DFT results

We ran DD-RSH-CAM on interstitial Fe in zinc-blende GaAs (F-43m) (remark: further charges may be stable) and found that its zero-phonon line for hole capture in charge state +1 is 1.09 eV, its Franck-Condon shift d_FC for capture of a hole by a center of charge +1 is 0.20 eV, its mean energy of the phonons coupled to hole capture by a centre of charge +1 is 27 meV, its lower bound on the electron–phonon coupling strength (Huang–Rhys S) for hole capture at defect charge +1 is 7.5, its classical nonradiative hole-trapping barrier (defect charge +1 before capture) is 0.99 eV and its free-to-bound emission peak (radiative hole capture, initial q = +1) is 0.89 eV. We ran DFT (r2SCAN) on InAl2F9 (P321) and found that its shortest Al–F bond length is 1.80 angstrom and its shortest In–F bond length is 2.07 angstrom. When Ga2TeSe2 (I41md) is calculated with ensemble Monte Carlo (on r2SCAN's valleys corrected by HSE06), the drift velocity of electrons in an electric field of 100 kV/cm is 0.54 10⁷ cm/s. We ran DFT (r2SCAN) on TlCeP2S6 (P21/c, no. 14) and found that its bulk modulus B_0 is 27 GPa. We ran Boltzmann equation in r2SCAN+U, with Li's mass set to 100 on Li2VF6 (P42/mnm) (temperature: 300, mass of: Li, mass: 100.0) and found that its mean fractional linewidth ⟨Γ/ω⟩ at room temperature from the phonon BTE (r2SCAN+U, one element assigned a different mass) is 6.67 %, its interband tunnelling share of the lattice thermal conductivity at room temperature (Boltzmann equation, r²SCAN+U, modified mass for one element) is 21.01 %, its 4ph share of the total scattering rate of heat-carrying phonons at room temperature (r2SCAN+U phonon BTE, mass substitution on one element) is 19.2 % and its mean free path Λ_50 at which the normalised cumulative κ_lat reaches 0.5 (r²SCAN+U BTE, one element's mass modified, T = 300 K) is 7.0 nm. When IrPdGe2 (P21/m, no. 11) is calculated with DFT (r2SCAN), the Ge 4p PDOS per atom integrated over occupied states is 2.6 and the DOS-weighted average of E − E_F over occupied Ge 4p states is -4.09 eV. When CaBeSbH (P3m1, no. 156) is calculated with diffusion Monte Carlo on cohesion (with LDA's fixed nodes), the E_coh (DMC) is 3.16 eV atom⁻¹. We ran DFT (r2SCAN) on SrGaTeO5 (C2/c, no. 15) (remark: has imaginary modes; may be too low, without LO-TO splitting) and found that its max. phonon frequency is 703 cm⁻¹. We ran r2SCAN+rVV10 on RbHoSiSe4 (P21/m, no. 11) and found that its rubidium electric field gradient (V_zz) is 2.47 ×10²¹ V/m², its (V_xx − V_yy)/V_zz at the Rb site is 0.00, its absolute value of the nuclear quadrupole coupling constant of rubidium is 7.97 MHz, its max. NQR freq. (Rb) is 3.98 MHz, its silicon electric field gradient (V_zz) is -0.79 ×10²¹ V/m² and its (V_xx − V_yy)/V_zz at the Si site is 0.73. When CsLuNb6Cl18 (P-31c) is calculated with r2SCAN shifted to the HSE06 gap, the calculated absorption onset energy minus bandgap is 0.00 eV, the absorption threshold for vertical transitions at α = 10 μm⁻¹ is 1.48 eV, the direct-transition absorption coefficient α(589 nm) is 0.00 per μm and the theoretical maximum power conversion efficiency of a 0.5 μm thick solar cell from direct absorption is 19.5 %. When Rb3BS3 (P21/c, no. 14) is calculated with DFT (r2SCAN), the band gap E_g neglecting spin-orbit coupling (r2SCAN) is 3.01 eV. We ran r2SCAN+rVV10 on Sr5Al2As6 (Pbam) (at 300 K) and found that its lattice thermal conductivity κ_L of an individual 100 nm crystallite along the a axis is 1.7 W/(m·K), its phonon thermal conductivity in the b direction inside one 100 nm grain is 1.3 W/(m·K) and its phonon thermal conductivity in the c direction inside one 100 nm grain is 2.6 W/(m·K). When the Zr(Al)-C(Al) complex in sapphire (aluminum oxide) is calculated with DFT (r2SCAN) (remark: C_Al–Zr_Al(-3) has rearranged away from the named sites; the host may rearrange around C_Al–Zr_Al(-3); C_Al–Zr_Al(-4) has rearranged away from the named sites; the host may rearrange around C_Al–Zr_Al(-4)), the (3-/4-) defect level above the top of the valence band is 5.38 eV. When Pu4MoO10 (R-3m, no. 166) is calculated with DFT (r2SCAN), the distance to the convex hull is 68 meV atom⁻¹, the cohesive energy E_c is 6.35 eV atom⁻¹ and the ρ is 10.92 g/cm^3. We ran DFT-PBEsol on SrPtBr6 (R-3, no. 148) (on the lattice of SrNiBr6) and found that its bulk modulus B_0 is 41 GPa. We ran r2SCAN+rVV10 on amorphous Ge24Sb8Te68 (remark: a learned potential made the glass) and found that its harmonic specific heat at 100 K is 0.177 J/(g K), its harmonic specific heat at 150 K is 0.197 J/(g K), its harmonic specific heat at 200 K is 0.206 J/(g K), its harmonic specific heat at 250 K is 0.210 J/(g K), its harmonic specific heat at room temperature is 0.213 J/(g K) and its harmonic specific heat at 400 K is 0.215 J/(g K). When a (1 0 1)-oriented surface of YPtGe (Pnma, no. 62) (slab: large) is calculated with DFT (r2SCAN), the O adsorption energy (r2SCAN) is -1.391 eV. We ran DFT (r2SCAN) on scandium monocarbide (ScC) (Pnma, no. 62) and found that its bulk modulus B_0 is 162 GPa. When a-In0.85Sn0.15O1.575 is calculated with r2SCAN+rVV10 (remark: a learned potential made the glass), the mass density is 6.937 g/cm^3, the tensile modulus is 113.744 GPa, the average cation CN is 5.804, the mean bond length is 2.153 angstrom and the energy of formation from the elements is -1.787 eV atom⁻¹. We ran hybrid DFT (HSE06) on K2ZrW3O12 (R-3m, no. 166) and found that its calculated band gap E_g is 4.03 eV. When BeMgZn2S4 (P-42m, no. 111) (-1.5% biaxial strain in the (100) plane) is calculated with DFT-PBEsol, the E_strained − E_unstrained is 2.548 meV atom⁻¹ and the average in-plane normal stress (+ tensile, − compressive) is -1.489 GPa. We ran DFT (r2SCAN) on Ce6Mg23Sb (Fm-3m, no. 225) and found that its cell volume per atom is 26.1 Å³ per atom. In the lab, Ce6Mg23Sb (Fm-3m) shows a volume of 26.08 Å³/atom (298 K, diffraction). When pyrochlore Sc2Si2O7 (Fd-3m) is calculated with hybrid DFT (HSE06), the calculated band gap E_g is 5.68 eV. When Na5BiO5 (C2/m) is calculated with DFT (r2SCAN), the average electron effective mass is 0.44 m₀. We ran DFT (r2SCAN) on RbSc(SeO3)(SeO4) (R-3m, no. 166) and found that its bulk-to-shear modulus ratio is 1.85, its longitudinal speed of sound is 3.96 km/s, its transverse acoustic velocity is 2.22 km/s, its average sound speed v_avg is 2.47 km/s, its Debye temperature T_D is 288 K and its amorphous limit of the lattice thermal conductivity is 0.72 W/(m·K). When CoNi3Ga4Ge4 (I-42m) (-2.4% uniaxial strain along [110]) is calculated with DFT (LDA), the N(E) within ~0.4 eV of E_F is 0.490 states/eV per atom. We ran r2SCAN+SOC on Na3Tl2Br5 (C2/m) and found that its cell volume per atom is 31.1 Å³ per atom. When YCo2Rh2B4 (P42mc) is calculated with DFT (r2SCAN), the largest magnetic moment from the spin density integrated over an atomic sphere is 0.96 Bohr magnetons and the energy by which the best altermagnetic configuration is favored over the best non-altermagnetic one is -25 meV per magnetic atom. When Y3RhPt2Sn3 (P-62m) is calculated with DFT (r2SCAN), the Y 4d contribution to N(E_F) in states per eV per Y atom is 0.47, the Rh 4d contribution to N(E_F) in states per eV per Rh atom is 0.20, the Pt 5d contribution to N(E_F) in states per eV per Pt atom is 0.15, the Sn 5s contribution to N(E_F) in states per eV per Sn atom is 0.012 and the Sn 5p contribution to N(E_F) in states per eV per Sn atom is 0.34. When KNa2BS3 (Pmmn) is calculated with r2SCAN+rVV10, the effective mass of holes in the a direction is 0.77 m₀, the effective mass of holes in the c direction is 0.98 m₀ and the effective mass of holes in the b direction is 6.2 m₀. When a (1 0 0)-oriented surface of Sr3Sn2O7 (Cmcm, no. 63) (outermost layer O, subsurface Sr, from the bulk band edges) is calculated with hybrid DFT (HSE06), the CBM depth below vacuum is 1.30 eV. We ran DFT-PBEsol on Zr5Si2C3 (R-3m, no. 166) and found that its formation enthalpy is -0.89 eV atom⁻¹.